r2SCAN+rVV10 run on o-SiP2 (Pbam, no. 55) finished: calculated direct band gap = 1.40 eV; vs experiment: optical gap = 1.89 eV (300 K, optical absorption)
DFT (r2SCAN) run on ZrCuIn (F-43m, no. 216) finished: 450 nm reflectance = 48 %, 550 nm reflectance = 51 %, 633 nm reflectance = 47 %, 650 nm reflectance = 47 %
WC run on Ta3NbRh4In2 (Amm2, no. 38), -0.8% biaxial strain in the (010) plane finished: calculated band-gap energy = 0.00 eV
DFT (r2SCAN) run on Ag6Zn6In (P6/mmm, no. 191) finished: E_form = -0.02 eV/atom
DFT (r2SCAN) run on Mo2Ni8Pd (C2/m, no. 12) finished: magnitude of C_Q(Pd) = 28.8 MHz, highest nuclear quadrupole resonance frequency of palladium = 7.70 MHz
r2SCAN+rVV10 run on PrTe2Se (Cmcm, no. 63) (remark: metallic, and in good metals electrons carry most of the heat) finished: ratio of bulk modulus to shear modulus = 1.82, longitudinal acoustic velocity = 3.51 km s⁻¹, transverse acoustic velocity = 1.97 km s⁻¹, Debye-averaged speed of sound = 2.20 km s⁻¹, T_Debye = 212 K, amorphous limit of the lattice thermal conductivity = 0.44 W m-1 K-1
r2SCAN with HSE06 band edges run on Ca2(Se2O5)(SeO3) (P-1, no. 2), Li interstitial (remark: further charges may be stable) finished: luminescence band width at 300 K for capture of a hole by the defect with charge 0 = 0.78 eV
DFT (r2SCAN) run on Ca3AlGe2 (Pnma) finished: atomisation energy per atom = 3.55 eV/atom, D_calc = 3.12 g cm⁻³
PET-OMat-S (machine-learned potential) run on antiperovskite Co4N finished: mean atomic volume = 10.3 A^3/atom
DFT (r2SCAN) run on Ba2TiO3(TeO3) (R3, no. 146) finished: average Bader charge of Ba = 1.61 e, average Bader charge of Ti = 2.23 e, average Bader charge of Te = 2.35 e, average Bader charge of O = -1.30 e
DFT (r2SCAN) run on Y(CH3ON)2(HCO2)3 (C2, no. 5) finished: elastic shear modulus = 15.5 GPa, Young's modulus = 41.0 GPa, Poisson's ratio = 0.32, D_calc = 2.11 g cm⁻³, modulus of hydrostatic compression = 36.8 GPa, universal anisotropy factor A_U = 0.69
r2SCAN+rVV10 run on C4H6CuO5 (Pmn2_1, no. 31) finished: total magnetic moment per atom = 0.06 μB/atom
HSE06 + SOC run on InxAl1−xAs (x = 0.1875)–AlxGa1−xAs (x = 0.6875) heterointerface (substrate: In0.1875Al0.8125As(001)) finished: conduction-band offset (Al0.6875Ga0.3125As minus In0.1875Al0.8125As) = -0.00822 eV, valence-band offset (In0.1875Al0.8125As minus Al0.6875Ga0.3125As) = -0.128 eV, calculated bandgap of In0.1875Al0.8125As = 1.97 eV, calculated bandgap of Al0.6875Ga0.3125As = 1.83 eV
r2SCAN+rVV10 with HSE06 band edges run on HgCd7Te8 (F-43m, no. 216), Te self-interstitial, in the growth that favours it most finished: formation energy in the +2 charge state with the Fermi level at the valence band maximum = 1.23 eV, formation energy in the +1 charge state with the Fermi level at the valence band maximum = 1.43 eV, formation energy in the 0 charge state with the Fermi level at the valence band maximum = 1.73 eV
Boltzmann equation in r2SCAN run on AlBN2 (I-42d, no. 122), temperature: 300, grain: 20 finished: average lattice thermal conductivity at 300 K from the Boltzmann transport equation with r2SCAN = 113.22 W m-1 K-1, smallest eigenvalue of the κ_L tensor at 300 K (r2SCAN-BTE) = 99.39 W m-1 K-1, ratio of maximum to minimum directional lattice thermal conductivity at 300 K from the Boltzmann transport equation with the r2SCAN functional = 1.21, r2SCAN BTE mode-averaged phonon linewidth normalized by frequency at 300 K = 0.22 %, fraction of the phonon thermal conductivity carried by interband tunneling at 300 K (r2SCAN BTE) = 0.49 %, average lattice thermal conductivity at 300 K for a grain size of 20 nm (r2SCAN) = 20.1 W m-1 K-1
DFT (r2SCAN) run on ThNi2Al3 (P6/mmm, no. 191) finished: density of states at the Fermi level = 0.41 per eV per atom